First-principles data

r2SCAN meta-GGA predicts that Ga10PtY2 [I4/mmm] has a volume per atom of 19 Å³ per atom. r2SCAN+rVV10 gives KRb3Cs2I6 [C2/m] a volume per atom of 50 Å³ per atom. r2SCAN meta-GGA predicts that Al3RhGd2 [P63/mmc] has a volume per atom of 19 Å³ per atom. r2SCAN+U gives Fe3NiLa4O12 [P-1] a volume per atom of 12 Å³ per atom. DFT-LDA predicts that NiNbGe [F-43m] has a volume per atom of 15 Å³ per atom. MACE-MPA-0 (machine-learned potential) gives Al4NbTi3 [C2] a volume per atom of 16 Å³ per atom. Experiment gives unstrained GaAgTe2 (I-42d) a volume of 29.51 Å³/atom (diffraction). HSE06 hybrid DFT predicts that GaAgTe2 [I-42d] (uniaxial [110] strain of +0.5%) has a volume per atom of 31 Å³ per atom. AM05 gives Nb2C [P-3m1] ((10-10) in-plane biaxial strain of +0.75%) a volume per atom of 14 Å³ per atom.